formula, space group, system, theory, calculated band gap [eV], experiment
Ga2AlN3, Cmc21, -, hybrid DFT (HSE06), 4.04, "Ga2AlN3 (alloy, P63mc): band gap = 4.09 eV (film, photoluminescence peak)"
Y₃Sc₂SiTe₅, "C2/m, #12", (010) in-plane biaxial strain of +1.6%, HSEsol+SOC, 0.00, -
two-layer pseudowollastonite (CaSiO₃), "C2/c, #15", -, r2SCAN0, 7.70, -
TiNi₅As, "P4/mmm, #123", -, hybrid DFT (HSE06), 0.00, -
Li₂Sc₂Ti₃RuO₁₂, "P1, #1", -, hybrid DFT (HSE06), 1.73, -
Y3O2F5, Pnma, -, DFT (r2SCAN), 6.49, -
Fe₅Si, "P4/mmm, #123", -, DFT (r2SCAN), 0.00, -
InAlAs2, P3m1, -1% biaxial strain in the (11-20) plane, evGW0@r2SCAN, 1.64, -
Mg₃In₂Al, "Cmmm, #65", -, DFT (r2SCAN), 0.00, -
Y₂NiIn₂Sn₄, "Cmmm, #65", -, DFT (r2SCAN), 0.00, -
ordered Cs₀.₅Rb₁.₅AuP, "Pm, #6", -, r2SCAN+rVV10, 1.03, -
La₄Pd₄CuAg, "Pmmm, #47", "SL with (m, n) = (1, 1)", DFT (r2SCAN), 0.00, -